First-principles data

Formula, Space group, Theory, Result, experiment
RbAg3S2, "P-3m1, No. 164", r²SCAN, calculated density 4.52 g/cc; signed distance to the hull of all other phases (positive above) 3 meV atom⁻¹; cohesion energy 3.04 eV atom⁻¹, -
wurtzite GaN, -, PBEsol, calculated density 6.113 g/cc; mean distance to the closest neighbouring atom 1.946 Å; unit-cell edge length a 3.183 Å; unit-cell parameter c 5.185 Å; average distance from the Ga site to its 4 nearest neighbors 1.948 Å, "density = 6.15 g/cm³ (wurtzite, 300 K), a = 3.189, c = 5.186 Å (wurtzite, quoted experimental value)"
NaScAl6, "Fm-3m, No. 225", PBEsol, calculated density 2.73 g/cc; density of states at the Fermi level 0.33 per eV per atom, -
double perovskite Ca2MgWO6, -, r²SCAN, calculated density 5.52 g/cc; signed distance to the hull of all other phases (positive above) -22 meV atom⁻¹; cohesion energy 6.10 eV atom⁻¹, -
YAg2In, Fm-3m, PBE, calculated density 8.09 g/cc; signed distance to the hull of all other phases (positive above) -35 meV atom⁻¹; cohesion energy 3.28 eV atom⁻¹; density of states at the Fermi level 0.37 per eV per atom, -
Mg(ClO2)2, "P-1, No. 2", r2SCAN+rVV10, calculated density 2.67 g/cc; signed distance to the hull of all other phases (positive above) 247 meV atom⁻¹; cohesion energy 3.01 eV atom⁻¹, -
Rb2AgAuSe2, "P2/m, No. 10", r²SCAN, calculated density 5.43 g/cc; cohesion energy 2.97 eV atom⁻¹, -
GdCmO3, P3m1, r²SCAN, calculated density 10.28 g/cc; signed distance to the hull of all other phases (positive above) 23 meV atom⁻¹; cohesion energy 6.85 eV atom⁻¹, -
U5IrBi3, "P6_3/mcm, No. 193", PBE, calculated density 14.06 g/cc; signed distance to the hull of all other phases (positive above) 103 meV atom⁻¹; cohesion energy 5.16 eV atom⁻¹; density of states at the Fermi level 2.72 per eV per atom, -
LiThCuP2, Pnma, LDA, calculated density 7.28 g/cc; density of states at the Fermi level 0.14 per eV per atom, -
LaMgSi, "Pnma, No. 62", r²SCAN, calculated density 4.33 g/cc; signed distance to the hull of all other phases (positive above) 34 meV atom⁻¹; cohesion energy 4.01 eV atom⁻¹; density of states at the Fermi level 0.48 per eV per atom, -
La2CoSi3, "P6/mmm, No. 191", r²SCAN, calculated density 5.57 g/cc; cohesion energy 5.17 eV atom⁻¹; density of states at the Fermi level 0.45 per eV per atom, -